First-principles data

formula; symmetry; system; functional; result; expt.
RbCuUTe3; Cmcm, #63; -; r2SCAN+rVV10; "Cu–Te nearest-neighbor distance 2.61 Å; U–Te nearest-neighbor distance 3.03 Å; Rb–Te nearest-neighbor distance 3.62 Å"; -
Ca4Ta6O19; I23, #197; -; r2SCAN with spin–orbit coupling; "VB spin splitting 0.00 meV; conduction-band spin splitting Δ_c 0.00 meV"; -
MgFeF4; C2/c, #15; -; r2SCAN+U; "hull distance 53 meV per atom; ρ_calc 3.86 g/cc"; -
AgFe2Cl8; C2/m, #12; -; r2SCAN+U+rVV10; effective mass of holes in the b direction 2.9 m0; -
Au4Zn2Ga; Cmcm, #63; -; r2SCAN; "L* (CIELAB colour) 89; colour parameter a* 1; CIELAB b* (+ yellow, − blue) 2; C* (CIELAB color) 2"; -
CoZn4; I4/mmm, #139; -; r2SCAN; "spectral width of the indefinite-permittivity range 0.00 eV; average interband ε₂ between 800 and 2500 nm 45"; -
CdCu; P-6m2; on the lattice of AuCu; r2SCAN; "average nearest-neighbor distance ⟨d_NN⟩ 2.693 Å; Cd-site bond length averaged over the 12 nearest neighbours 2.765 Å"; -
Ba4SrO5; I4/m; -; r2SCAN; "electron effective mass m_n* (density of states) 1.1 m0; effective density of states for electrons at T = 300 K 2.9e+19 cm^-3; gap to the next-higher conduction band 0.61 eV; hole effective mass m_h* 1.0 m0; m*_DOS,h 2.4 m0; N_v at 300 K 9.5e+19 cm^-3"; -
Ca2Pt4CuGe3; P-4m2, #115; neutral Pt vacancy defect (Vac_{Pt}) (site 3 of 3), vs. pure elements, 30 atoms/cell; PET-OMat-S (machine-learned potential); formation energy 1.37 eV; -
Hf3CBi2; Immm, #71; -; r2SCAN+rVV10; "shear modulus G 35.9 GPa; modulus of elasticity in tension 89.7 GPa; Poisson ratio (ν) 0.25; ρ_calc 11.9 g/cc; bulk modulus −V(∂P/∂V) 42.9 GPa; universal anisotropy factor A_U 3.0"; -
ScHfSb; P4/nmm, #129; -; r2SCAN; bulk modulus 94 GPa; -
La2Al3Ge4; Cmce, #64; -; r2SCAN; "mean Bader basin volume V_Bader of La 21.9 Å³; mean Bader basin volume V_Bader of Al 10.8 Å³; mean Bader basin volume V_Bader of Ge 27.8 Å³"; -
CaAgAu2; Pmmn; -; r2SCAN; "plasma frequency 5.58 eV; root-mean-square Fermi velocity 9.01 ×10⁵ m/s; electrical resistivity times electron MFP 14.9 ×10⁻¹⁶ Ω m²; minimum plasma frequency 5.21 eV; maximum Drude plasma frequency 6.05 eV; ρλ along the most favorable axis 13.2 ×10⁻¹⁶ Ω m²"; -
CsK5F6; C2/m, #12; -; HSE06; "computed minimum direct energy gap 7.91 eV; computed E_gap with SO coupling 7.85 eV"; -
VCu2; P6/mmm; -; r2SCAN; "optical absorption per unit volume of a small spherical particle in water between 400 and 700 nm 12 μm²/μm³; optical absorption per unit volume of a small spherical particle in water between 700 and 1350 nm 3.0 μm²/μm³"; -
orthorhombic ZnGeN2; -; substitutional Be on the Zn site (Be_{Zn}), 1 of 8 replaced; PBEsol; "computed max. energy gap near E_F 1.984 eV; computed HOMO-LUMO gap 1.984 eV"; undoped ZnGeN2 (Pna21): band gap 3.2 eV (powder, diffuse reflectance at room temperature)
Fe2CoMn3; P2/m, #10; -1.5% equibiaxial strain in (010); PBEsol; "cell length a 4.168 Å; unit cell dimension b 2.442 Å; cell length c 5.871 Å; ρ_calc 9.320 g/cc; average nearest-neighbor distance ⟨d_NN⟩ 2.384 Å; distance from cobalt to the closest atom in its first coordination shell 2.395 Å"; -
LaAuZn2Ge; Imm2, #44; -; PBEsol; electron-phonon resistivity at 300 K 21.0 μΩ cm; -
Pt5Pb; Cmmm, #65; -; HSE12s; lowest q = 0 optical phonon frequency ν_opt (minus sign if imaginary) 60.60 1/cm; -
TaNb2Ru5B2; P4/mbm, #127; -; r2SCAN; computed energy band gap 0.00 eV; -
Co4Ni4Ir; I4/mmm; -; r2SCAN; N(E_F) 1.01 per eV per atom; -
chalcopyrite ZnSnN2; -; +1% biaxial (001) strain at constant perpendicular cell length; HSE06; lowest q = 0 optical phonon frequency ν_opt (minus sign if imaginary) 147.4 1/cm; -
RbKHgTe; F-43m, #216; -; r2SCAN+D3(BJ); hole effective mass (harmonic mean over directions) 0.617 m0; -
SrGaSi; P-6m2; -; r2SCAN; "superconducting gap Δ 2.1 meV; relative variation of the superconducting energy gap Δ 21 %; λ_L 100 nm; coherence length 14 nm; phonon-enhanced Sommerfeld coefficient 11 mJ/(K² mol of formula units); total density of states at E_F (spin up + spin down) 0.33 per eV per atom"; -